Computed values

| compound | space group | system | theory | remark | result | expt. |
|---|---|---|---|---|---|---|
| BaNi2P2 | #139 | - | DFT-PBEsol | - | density of states within about 0.2 eV of the Fermi level 0.727 states/eV per atom; Drude plasma energy (mean over directions) 5.099 eV; Drude plasma energy (in the basal plane) 5.627 eV; Drude plasma energy (along c) 3.829 eV; resistivity times mean free path, ρλ (mean over directions) 9.733 10⁻¹⁶ Ω m²; resistivity times mean free path, ρλ (in the basal plane) 7.852 10⁻¹⁶ Ω m² | - |
| Gd2Pt2BiSb | #115 | - | DFT-r2SCAN | - | energy given off on taking up N2 1.62 eV per molecule; mass that the first step takes up as N2 1.1 % | - |
| GaBPSb | #156 | under biaxial strain of +2% in the (0001) plane | PBEsol+D3(BJ) | - | calculated band gap 0.65 eV | - |
| NbBC | Cmcm | - | DFT-PBEsol | - | resistivity at 300 K 15.0 μΩ cm | - |
| HfSiPS2 | #164 | - | DFT-HSE06 | - | calculated least direct gap 1.85 eV | - |
| Sr5PtCd2 | #69 | - | DFT-r2SCAN | - | density 4.93 g/cm³; cohesive energy 2.53 eV/atom | - |
| hexagonal ZnS | - | under biaxial strain of +2% in the (0001) plane | DFT-PBEsol | without LO-TO splitting | top optical phonon 332 cm⁻¹ | unstrained ZnS (F-43m): highest zone-centre phonon 277 cm⁻¹ (Raman scattering at room temperature) |
| Hf2Pd | #139 | under biaxial strain of +0.5% in the (001) plane | DFT-r2SCAN | - | volume 19.3 Å³ per atom | unstrained Hf2Pd (I4/mmm): volume 19.48 Å³/atom (diffraction) |
| LiNbO3-type MgTiO3 | R3c | - | DFT-PBEsol | - | volume 10.2 Å³ per atom | MgTiO3 (R-3): volume 10.26 Å³/atom (diffraction) |
| TaB | #63 | - | DFT-r2SCAN | - | lowest optical phonon at the zone centre (negative if imaginary) 167.5 cm⁻¹ | - |
| Pb2PaO4Cl | #123 | - | r2SCAN+rVV10 | - | highest vibration at Γ, without the longitudinal shift 585 cm⁻¹; strongest Raman line between 120 and 400 cm⁻¹ 130 cm⁻¹; scattering efficiency of the strongest Raman line between 120 and 400 cm⁻¹ 465.2 10⁻⁹ per cm and steradian; scattering efficiency of all the Raman lines between 120 and 400 cm⁻¹, longitudinal ones aside 642.0 10⁻⁹ per cm and steradian; share of the strongest Raman line between 120 and 400 cm⁻¹ in the spectrum's area 30 % | - |
| AlBN2 | P3m1 | +1.2% biaxial strain in the (10-10) plane | PET-OMat-S (machine-learned potential) | - | volume 8.5 Å³ per atom | - |
| ZnV2O6 | #6 | - | DFT-r2SCAN | without LO-TO splitting | top optical phonon 1049 cm⁻¹ | ZnV2O6 (C2/m): highest zone-centre phonon 914 cm⁻¹ (powder, Raman) |
| HfCo3B2 | P6/mmm | - | DFT-PBE | - | shear modulus 158.5 GPa; Young's modulus 394 GPa | - |
| ordered Sn0.75Ge0.25 | #115 | neutral Sn_i center, -1.6% biaxial (001) strain, 32-atom supercell, Ge-rich conditions | DFT-PBE | - | defect formation energy 1.94 eV | - |
| rock-salt ScP | - | at a pressure of 16 GPa | DFT-PBEsol | without LO-TO splitting | top optical phonon 401 cm⁻¹ | - |
| zinc-blende AlP | #216 | under biaxial strain of +1.6% in the (110) plane | PET-OMAD-S (machine-learned potential) | - | lowest optical phonon at the zone centre (negative if imaginary) 416.1 cm⁻¹; mean lattice thermal conductivity at 300 K 81.51 W/(m K); mean lattice thermal conductivity at 300 K with a single isotope of each element 81.51 W/(m K) | unstrained AlP (sphalerite, F-43m): thermal conductivity 92 W/(m K) (300 K) |
| Li3MgH5 | #127 | - | DFT-r2SCAN | - | net moment 0.00 μB per atom | - |
| O3-NaTiO2 | - | - | DFT-HSE06 | - | energy of formation -2.61 eV per atom | - |
| BaSrIn4P4 | #164 | - | DFT-r2SCAN | - | density 4.92 g/cm³; energy above competing phases 3 meV/atom; cohesive energy 3.47 eV/atom | - |
| Na5TiNb3O12 | #143 | - | DFT-r2SCAN | - | energy of formation -2.67 eV per atom | - |
| Sr2Fe3O3S2 | #55 | - | DFT-r2SCAN | - | density 5.08 g/cm³; energy above competing phases 74 meV/atom; cohesive energy 4.97 eV/atom | - |
| TlInS2 | #166 | - | rev-vdW-DF2 | - | energy of formation -0.59 eV per atom | - |
| Li2HfV | Pmmm | - | RPBE | - | calculated band gap 0.00 eV | - |